Simulation summary

| formula | space group | system | experimental value | method | result |
|---|---|---|---|---|---|
| trigonal CeAg₂K₃Cl₉ | #164 | - | - | r²SCAN+SOC | valence spin splitting 0.00 meV; valence spin splitting coefficient α 0.00 eV Å; conduction spin splitting 0.00 meV; conduction spin splitting coefficient α 0.00 eV Å |
| triclinic CuSeO₄·H₂O | #2 | - | - | r2SCAN | formation energy -0.83 eV/atom |
| cubic CsPbBr3 | Pm-3m | - | volume = 40.45 Å³/atom (diffraction) | r2SCAN | volume 41.8 Å³/atom |
| orthorhombic SnAg₂TeS₂ | #44 | valence-band holes | - | HSE06+SOC | highest power factor over relaxation time (with a coefficient of at least 100 microvolt per K, 300 K) 6.4 ×10¹⁰ W/(m K² s) |
| hexagonal Ni₁₂Pr₂P₇ | #174 | - | - | r2SCAN | volume 12.7 Å³/atom |
| tetragonal SnGeO₄ | #119 | -1.6% (001) biaxial strain | - | MACE-MPA-0+D3(BJ) (machine-learned potential) | volume 12.3 Å³/atom |
| hexagonal SnAgPr | #186 | neutral point defect V_{Ag}, Ag-rich chemical potentials | - | r2SCAN | formation energy 0.95 eV |
| rhombohedral EuAl₂O₇B₂ | #155 | - | - | r2SCAN | magnetisation 0.49 T |